First-principles data

compound, space group, theory, result, experiment
AlSc6N7, I4/mmm, MACE-MPA-0 (machine-learned potential), polycrystalline shear modulus in the Voigt-Reuss-Hill approximation 154.3 GPa; E_VRH 367.1 GPa; stiffness matrix element C11 405.9 GPa; stiffness matrix element C12 61.36 GPa; stiffness matrix element C13 114.7 GPa; stiffness matrix element C33 383.6 GPa, -
Pb2Na3Cl8, P-1, PET-MAD-S 1.6 (machine-learned potential), polycrystalline shear modulus in the Voigt-Reuss-Hill approximation 7.31 GPa; E_VRH 18.03 GPa; maximum phonon frequency at Γ (simulation cell) 214.5 cm⁻¹; ν_VRH 0.232; aggregate compressional wave velocity V_P 2.484 km/s; v_t (polycrystal) 1.467 km/s, -
Zn2Hg3S5, I-4m2, GGA-PBEsol, polycrystalline shear modulus in the Voigt-Reuss-Hill approximation 21.40 GPa; E_VRH 58.04 GPa; stiffness matrix element C11 101.2 GPa; stiffness matrix element C12 39.43 GPa; stiffness matrix element C13 59.56 GPa, -
silver indium diselenide (AgInSe2), Ama2, MACE-MPA-0 (machine-learned potential), polycrystalline shear modulus in the Voigt-Reuss-Hill approximation 9.66 GPa; E_VRH 26.86 GPa; ν_VRH 0.390; aggregate compressional wave velocity V_P 3.142 km/s; v_t (polycrystal) 1.335 km/s; Debye temperature from elastic constants 146.0 K, "AgInSe2 (chalcopyrite, I-42d): Debye temperature 138 K (single crystal); AgInSe2 (tetragonal chalcopyrite, I-42d): longitudinal speed of sound 3.296 km/s (ceramic, ultrasonic resonance interference), transverse speed of sound 1.515 km/s (ceramic, ultrasonic resonance interference)"